Simulation summary

compound; symmetry; system; functional; result; expt.
Cl₄ErNa; P2/c, No. 13; at 300 K; r2SCAN+rVV10; "lattice thermal conductivity 0.97 W/(m K); isotopically pure lattice thermal conductivity 0.98 W/(m K); lattice thermal conductivity in 100 nm grains 0.80 W/(m K); lattice thermal diffusivity 0.65 mm²/s; isochoric heat capacity 1.50 MJ/(m³ K); heat capacity weighted anharmonic linewidth percent of frequency 5.7"; -
layered LiO₂Rh; -; at 300 K; r2SCAN; "lattice thermal conductivity (a) 8.1 W/(m K); lattice thermal conductivity (b) 8.1 W/(m K); lattice thermal conductivity (c) 2.8 W/(m K)"; -
CaCN2; R-3m; at 300 K; r2SCAN; "lattice thermal conductivity 16 W/(m K); isotopically pure lattice thermal conductivity 16 W/(m K); lattice thermal conductivity in 100 nm grains 12 W/(m K); lattice thermal diffusivity 8.1 mm²/s; isochoric heat capacity 1.94 MJ/(m³ K); heat capacity weighted anharmonic linewidth percent of frequency 1.3"; -
Ca2Ag3RuO6; C2/m; at 300 K; r2SCAN; "lattice thermal conductivity 6.8 W/(m K); isotopically pure lattice thermal conductivity 6.9 W/(m K); lattice thermal conductivity in 100 nm grains 4.8 W/(m K); lattice thermal diffusivity 3.0 mm²/s; isochoric heat capacity 2.26 MJ/(m³ K); heat capacity weighted anharmonic linewidth percent of frequency 2.3"; -
Sn₂Te₅; C2/m, No. 12; at 300 K; r2SCAN+rVV10; "lattice thermal conductivity 0.93 W/(m K); isotopically pure lattice thermal conductivity 0.94 W/(m K); lattice thermal conductivity in 100 nm grains 0.76 W/(m K); lattice thermal diffusivity 0.80 mm²/s; isochoric heat capacity 1.16 MJ/(m³ K); heat capacity weighted anharmonic linewidth percent of frequency 4.1"; -
Er2SiO4Se; Pbcm; at 600 K; r2SCAN; "lattice thermal conductivity 1.6 W/(m K); isotopically pure lattice thermal conductivity 1.6 W/(m K); lattice thermal conductivity in 100 nm grains 1.4 W/(m K); lattice thermal diffusivity 0.58 mm²/s; isochoric heat capacity 2.77 MJ/(m³ K); heat capacity weighted anharmonic linewidth percent of frequency 3.8"; -
CrSi₂; Fddd, No. 70; at 300 K; r2SCAN; "lattice thermal conductivity (a) 28 W/(m K); lattice thermal conductivity (b) 23 W/(m K); lattice thermal conductivity (c) 30 W/(m K)"; CrSi2 (P6222): thermal conductivity = 10.5 W/(m K) (single crystal, in the basal plane, 300 K, less the electrons' part), thermal conductivity = 14.5 W/(m K) (single crystal, along c, 300 K, less the electrons' part)
infinite-layer CuO₂Sr; P4/mmm, No. 123; at 300 K; r2SCAN; "lattice thermal conductivity (a) 12 W/(m K); lattice thermal conductivity (b) 12 W/(m K); lattice thermal conductivity (c) 6.2 W/(m K)"; -
AlBa₂GeP; P2₁/m, No. 11; at 600 K; r2SCAN+rVV10; "lattice thermal conductivity (a) 0.70 W/(m K); lattice thermal conductivity (b) 1.8 W/(m K); lattice thermal conductivity (c) 0.73 W/(m K)"; -
TlHoSe2; R-3m; at 600 K; r2SCAN+rVV10; "lattice thermal conductivity 0.75 W/(m K); isotopically pure lattice thermal conductivity 0.75 W/(m K); lattice thermal conductivity in 100 nm grains 0.64 W/(m K); lattice thermal diffusivity 0.51 mm²/s; isochoric heat capacity 1.46 MJ/(m³ K); heat capacity weighted anharmonic linewidth percent of frequency 6.8"; -
BeLi₂O₄Si; Pc, No. 7; at 600 K; r2SCAN; "lattice thermal conductivity 12 W/(m K); isotopically pure lattice thermal conductivity 12 W/(m K); lattice thermal conductivity in 100 nm grains 8.5 W/(m K); lattice thermal diffusivity 2.8 mm²/s; isochoric heat capacity 4.06 MJ/(m³ K); heat capacity weighted anharmonic linewidth percent of frequency 2.0"; -
As₂Cs₂O₆Sn; P-3m1, No. 164; at 300 K; r2SCAN; "lattice thermal conductivity (a) 3.2 W/(m K); lattice thermal conductivity (b) 3.2 W/(m K); lattice thermal conductivity (c) 0.62 W/(m K)"; -
Co₃CrMg₂S₈; R-3m, No. 166; at 600 K; r2SCAN; "lattice thermal conductivity 9.2 W/(m K); isotopically pure lattice thermal conductivity 9.2 W/(m K); lattice thermal conductivity in 100 nm grains 5.5 W/(m K); lattice thermal diffusivity 4.0 mm²/s; isochoric heat capacity 2.32 MJ/(m³ K); heat capacity weighted anharmonic linewidth percent of frequency 1.1"; -
gamma-B₃BiO₆; -; at 600 K; r2SCAN; "lattice thermal conductivity (a) 2.9 W/(m K); lattice thermal conductivity (b) 3.1 W/(m K); lattice thermal conductivity (c) 2.5 W/(m K)"; -
CaLa₂O₆Pt; P2₁/c, No. 14; at 600 K; r2SCAN; "lattice thermal conductivity 1.8 W/(m K); isotopically pure lattice thermal conductivity 1.8 W/(m K); lattice thermal conductivity in 100 nm grains 1.6 W/(m K); lattice thermal diffusivity 0.65 mm²/s; isochoric heat capacity 2.83 MJ/(m³ K); heat capacity weighted anharmonic linewidth percent of frequency 5.9"; -
Ba₃O₉PtRuY; C2/m, No. 12; at 300 K; r2SCAN; "lattice thermal conductivity (a) 2.1 W/(m K); lattice thermal conductivity (b) 2.0 W/(m K); lattice thermal conductivity (c) 1.6 W/(m K)"; -
Ba₄Hf₃O₁₂Ti; Amm2, No. 38; at 600 K; r2SCAN; "lattice thermal conductivity 3.1 W/(m K); isotopically pure lattice thermal conductivity 3.1 W/(m K); lattice thermal conductivity in 100 nm grains 2.7 W/(m K); lattice thermal diffusivity 1.1 mm²/s; isochoric heat capacity 2.75 MJ/(m³ K); heat capacity weighted anharmonic linewidth percent of frequency 4.6"; -
Nd₂O₆W; P2₁2₁2₁, No. 19; at 600 K; r2SCAN; "lattice thermal conductivity 1.8 W/(m K); isotopically pure lattice thermal conductivity 1.8 W/(m K); lattice thermal conductivity in 100 nm grains 1.5 W/(m K); lattice thermal diffusivity 0.66 mm²/s; isochoric heat capacity 2.71 MJ/(m³ K); heat capacity weighted anharmonic linewidth percent of frequency 5.2"; -
IrO₆SbZn; P4₂nm, No. 102; at 300 K; r2SCAN; "lattice thermal conductivity (a) 16 W/(m K); lattice thermal conductivity (b) 16 W/(m K); lattice thermal conductivity (c) 20 W/(m K)"; -
GeMg₆Sn₂; Immm, No. 71; at 600 K; r2SCAN; "lattice thermal conductivity (a) 2.8 W/(m K); lattice thermal conductivity (b) 2.7 W/(m K); lattice thermal conductivity (c) 2.5 W/(m K)"; -
Mn3SiO4F2; Pnma; at 600 K; r2SCAN+U; "lattice thermal conductivity 1.9 W/(m K); isotopically pure lattice thermal conductivity 1.9 W/(m K); lattice thermal conductivity in 100 nm grains 1.7 W/(m K); lattice thermal diffusivity 0.59 mm²/s; isochoric heat capacity 3.16 MJ/(m³ K); heat capacity weighted anharmonic linewidth percent of frequency 6.9"; -
Cu₂S₄SiZn; Pmn2₁, No. 31; at 600 K; r2SCAN; "lattice thermal conductivity 3.4 W/(m K); isotopically pure lattice thermal conductivity 3.4 W/(m K); lattice thermal conductivity in 100 nm grains 1.8 W/(m K); lattice thermal diffusivity 1.5 mm²/s; isochoric heat capacity 2.23 MJ/(m³ K); heat capacity weighted anharmonic linewidth percent of frequency 5.3"; -
hexagonal BN; -; at 300 K; r2SCAN+rVV10; "lattice thermal conductivity (a) 290 W/(m K); lattice thermal conductivity (b) 290 W/(m K); lattice thermal conductivity (c) 6.5 W/(m K)"; thermal conductivity = 420 W/(m K) (in the basal plane, 295 K, time-domain thermoreflectance), thermal conductivity = 3 W/(m K) (hexagonal, along c, approximate value)
As₂GaK₂Na; Ibam, No. 72; at 300 K; r2SCAN+rVV10; "lattice thermal conductivity (a) 2.0 W/(m K); lattice thermal conductivity (b) 1.2 W/(m K); lattice thermal conductivity (c) 2.7 W/(m K)"; -